First-principles data

Task: estimate the DFT-r2SCAN result for Ag2BiAsSe4 (Imma, orthorhombic).
Answer: volume 23.2 Å^3/atom

Task: estimate the TM result for rutile iridium(IV) oxide.
Answer: volume 10.8 Å^3/atom
Experimentally, it has a volume of 10.68 Å³/atom (diffraction).

Q: What does DFT-r2SCAN give for BaCaCd2Ag2 (P-3m1)?
A: The volume is 28.1 Å^3/atom.

Q: What does r2SCAN+rVV10 give for BaZnF4 (Cmc21)?
A: The volume is 14.5 Å^3/atom.
In experiments on it, the volume is 14.79 Å³/atom (10 K, diffraction).

Q: What does r2SCAN0 give for CrZr15O32 (P1)?
A: The volume is 10.9 Å^3/atom.

Q: What does r2SCAN+SOC give for Hf2AlSi2 (Immm, orthorhombic) ((010) in-plane biaxial strain of -1.6%)?
A: The volume is 16.3 Å^3/atom.

Task: estimate the r2SCAN+U result for VSbO5 (C2/c, monoclinic).
Answer: volume 13.8 Å^3/atom

Q: What does r2SCAN+rVV10 give for C13H14N4OS (P21, monoclinic)?
A: The volume is 9.3 Å^3/atom.

Q: What does DFT-r2SCAN give for Ta2Pd (I4/mcm, tetragonal)?
A: The volume is 17.3 Å^3/atom.

Q: What does r2SCAN+rVV10 give for YScBiSe (R3m, rhombohedral)?
A: The volume is 25.4 Å^3/atom.

Q: What does DFT-r2SCAN give for CaPtCuGa2 (P4/nmm)?
A: The volume is 18.3 Å^3/atom.

Task: estimate the MACE-MPA-0 (machine-learned potential) result for Ti2TaSb (P4/mmm, tetragonal).
Answer: volume 18.2 Å^3/atom

Task: estimate the DFT-r2SCAN result for Ba3MgO (Pm-3m, cubic).
Answer: volume 35.1 Å^3/atom

Q: What does DFT-r2SCAN give for Ac2Fe2Ge2N (C2/m, monoclinic)?
A: The volume is 20.7 Å^3/atom.

Q: What does DFT-r2SCAN give for EuRhIn2 (Cmcm, orthorhombic)?
A: The volume is 22.9 Å^3/atom.

Task: estimate the SevenNet-l3i5+D3(BJ) (machine-learned potential) result for Ga5Al3Te3Se5 (P3m1, trigonal) (external pressure of 0.5 GPa).
Answer: volume 26.7 Å^3/atom

Task: estimate the r2SCAN+rVV10 result for Y6GeTe3Se2 (C2/m, monoclinic).
Answer: volume 26.6 Å^3/atom

Q: What does MACE-MPA-0 (machine-learned potential) give for In2WO6 (I-42m, tetragonal)?
A: The volume is 13.6 Å^3/atom.

Task: estimate the r2SCAN+rVV10 result for SiSn (Pmna, orthorhombic).
Answer: volume 26.3 Å^3/atom

Task: estimate the DFT-r2SCAN result for La8IrIn2 (C2/m, monoclinic).
Answer: volume 31.8 Å^3/atom

Q: What does DFT-r2SCAN give for Hf3TiRu4 (Pmmm, orthorhombic)?
A: The volume is 16.3 Å^3/atom.

Task: estimate the TM result for Ti3GaAl2 (Cmmm).
Answer: volume 15.7 Å^3/atom

Q: What does DFT-r2SCAN give for Cs2TlPb2F7 (C2/m, monoclinic)?
A: The volume is 22.9 Å^3/atom.

Q: What does r2SCAN+rVV10 give for AgScSnSe4 (Imma, orthorhombic)?
A: The volume is 25.3 Å^3/atom.

Q: What does DFT-r2SCAN give for Ca2MgZn3Sn4 (P-4m2)?
A: The volume is 24.1 Å^3/atom.

Task: estimate the r2SCAN+U result for MnGaF5·2H2O (Imma, orthorhombic).
Answer: volume 10.3 Å^3/atom

Task: estimate the PET-OMat-S (machine-learned potential) result for SrCaLa2Pd4As4 (C2/m, monoclinic).
Answer: volume 23.0 Å^3/atom

Q: What does DFT-r2SCAN give for La2HfPt4Si3 (P-4m2, tetragonal)?
A: The volume is 19.3 Å^3/atom.

Q: What does r2SCAN+rVV10 give for C15H15NO8 (P-1, triclinic)?
A: The volume is 9.3 Å^3/atom.

Q: What does DFT-PBEsol give for Pb4CdS4Se (R3m, rhombohedral)?
A: The volume is 25.0 Å^3/atom.

Task: estimate the PET-OMat-S (machine-learned potential) result for InMnVF6 (P312, trigonal).
Answer: volume 17.7 Å^3/atom

Q: What does DFT-r2SCAN give for iridium disulphide (P42/mnm, tetragonal)?
A: The volume is 17.6 Å^3/atom.
Experimentally, IrS2 (Pnma) has a volume of 16.54 Å³/atom (diffraction).